Simulation summary

rhombohedral PdAu₂Zn₂ (space group R-3m, No. 166) was studied in GGA-PBEsol, where its density of states within about 0.2 eV of the Fermi level equals 0.220 states/eV per atom.
Within r²SCAN, cubic CrFeCoSn (space group F-43m, No. 216) (remark: doubtful: the cells may be in different spin or electronic states, so their differences needn't come from the stated change) is found to have a lowest optical phonon at the zone centre (negative if imaginary) of 153.3 cm⁻¹.
As measured, LaVO3 (Pnma) has an optical gap of 1.1 eV (at an unstated temperature). Within HSE06, orthorhombic lanthanum vanadite (LaVO₃) (space group Imma, No. 74) is found to have a calculated band gap of 2.7 eV.
Rb2LiPO4 (space group Cmc21) was studied in r²SCAN, where its largest shear thickness coupling k2 equals 0.1 %, its largest clamped film e31f equals 0.05 C/m² and its largest harvesting figure equals 0.04 GPa.
Within r²SCAN, La3Ru2Ga9 (space group Immm) is found to have a volume of 19 Å³/atom.
orthorhombic Sm₂ZrS₅ (space group Pnma, No. 62) was studied in r²SCAN shifted to the HSE06 gap (remark: 4f levels left out), where its calculated onset above band gap equals 0.57 eV, its onset of direct absorption at 10 per μm equals 2.99 eV, its direct absorption at 589 nm equals 0.12 per μm and its efficiency of an ideal solar cell 0.5 μm thick by direct absorption equals 11.8 %.
Within r²SCAN+rVV10, Pnma Co2Si(001) on C2/m Al2O3(100) (remark: this method failed a lab check: work of separation) is found to have a work of separation of 0.65 J/m².
Ba on Rb's site in Cs2RbGe2Br7 (space group C2/m) was studied in HSE06, where its transition level above valence band (+1/0) equals 1.77 eV and its transition level below conduction band (+1/0) equals 0.00 eV.
Within Boltzmann equation in the hybrid HSE06, monoclinic TiV₂O₇ (space group P2₁/c, No. 14) (temperature: 300) is found to have a mean lattice thermal conductivity at 300 K by the Boltzmann equation in HSE06 of 1.86 W/(m K), a lattice thermal conductivity in its worst direction at 300 K by the Boltzmann equation in HSE06 of 1.44 W/(m K), a ratio of the best direction's lattice thermal conductivity to the worst's at 300 K by the Boltzmann equation in HSE06 of 1.73, a mean width of the phonons, as a share of their frequency, at 300 K by the Boltzmann equation in HSE06 of 4.34 % and a share of the lattice thermal conductivity that is tunnelling between modes at 300 K by the Boltzmann equation in HSE06 of 34.54 %.
Within r²SCAN+rVV10, Fm-3m ScS(100) on Fm-3m LaH2(110) is found to have a work of separation of 0.90 J/m², a shortest distance across of 2.15 Å and a contact potential of 1.06 eV.
Within r²SCAN+D3(BJ), tetragonal Ag₂BiGaTe₄ (space group I-4, No. 82) is found to have a hole mass (harmonic mean over directions) of 0.492 m_e.
Within GGA-PBEsol, the (11-20) MAX-phase V₂GaC surface (d_slab = 5.8 Å) is found to have a work function of 3.9 eV.
tetragonal Sc₅Ir₄Ga (space group P4/mmm, No. 123) was studied in r²SCAN, where its bulk modulus equals 149 GPa.
Within r²SCAN with HSE06 band edges, Co incorporated on the Mg sublattice (Co_Mg) in orthorhombic magnesium tantalate (MgTa₂O₆) (space group Pbcn, No. 60) (remark: further charges may be stable) is found to have a zero phonon line (electron capture at charge +2) of 4.54 eV, a relaxation energy (electron capture at charge +2) of 0.59 eV, a mean phonon energy (electron capture at charge +2) of 88 meV, a lower bound on the Huang Rhys factor (electron capture at charge +2) of 6.7 and an emission peak if radiative (electron capture at charge +2) of 3.95 eV.
monoclinic Cu₃SbTe₃Se (space group Cm, No. 8) was studied in GGA-PBEsol, where its volume equals 26 Å³/atom.
B20 manganese monosilicide (space group P2₁3, No. 198) was studied in r²SCAN, where its states at the Fermi level per eV per atom of its element (Mn 3d) equals 0.41 and its states at the Fermi level per eV per atom of its element (Si 3p) equals 0.052.
the CdTe/Mg₀.₈₇₅Cd₀.₁₂₅Te heterojunction on a (001) CdTe substrate was studied in HSE06 + SOC, where its electron barrier from the first layer into the second equals 0.810 eV, its hole barrier from the first layer into the second equals 0.563 eV, its calculated first layer's gap equals 1.27 eV and its calculated second layer's gap equals 2.64 eV.
orthorhombic YMg₆Hf (space group Cmmm, No. 65) was studied in r²SCAN, where its electrons per atom (filled shells, Y 4d) equals 2.9, its band centre from the Fermi level (filled shells, Y 4d) equals -1.12 eV, its electrons per atom (filled shells, Hf 5d) equals 3.8 and its band centre from the Fermi level (filled shells, Hf 5d) equals -1.01 eV.
monoclinic Na₃BiCr₂S₆ (space group C2/m, No. 12) was studied in r²SCAN shifted to the HSE06 gap, where its calculated onset above band gap equals 0.22 eV, its onset of direct absorption at 10 per μm equals 3.08 eV, its direct absorption at 589 nm equals 2.2 per μm and its efficiency of an ideal solar cell 0.5 μm thick by direct absorption equals 17.6 %.
MgTi3Ta2N6 (space group C2/m) was studied in GGA-PBEsol, where its magnetic moment equals 0.0 μB/atom.
Within r²SCAN, Mg2PdO4 (space group Imma) (at 300 K) is found to have a lattice thermal conductivity within one 100 nm grain (a) of 14 W/(m K), a lattice thermal conductivity within one 100 nm grain (b) of 24 W/(m K) and a lattice thermal conductivity within one 100 nm grain (c) of 12 W/(m K).
Within r²SCAN, tetragonal silver orthovanadate (Ag₃VO₄) (space group I-42m, No. 121) is found to have an electron density of states mass of 0.68 m_e, an effective density of conduction states at 300 K of 1.4e+19 per cm³, a distance to the next conduction band of 1.51 eV, a hole mass of 1.8 m_e, a hole density of states mass of 4.4 m_e and an effective density of valence states at 300 K of 2.3e+20 per cm³.
Within r²SCAN+U, orthorhombic FrCrF₅ (space group Pnma, No. 62) is found to have a sizes of spin moments (with spin-orbit coupling, Cr) of 1.61 μB.
rhombohedral Bi₂Cu₂Se₅ (space group R-3m, No. 166) was studied in HSE06+D3, where its volume equals 24 Å³/atom.